The first electron affinity of barium is 14 kJ/mol. What is the first electron affinity of cobalt? It is 64 kJ/mol. The first electron affinity of potassium is 48 kJ/mol. In the gas phase, lutetium has a first electron affinity of 23 kJ/mol as a free atom.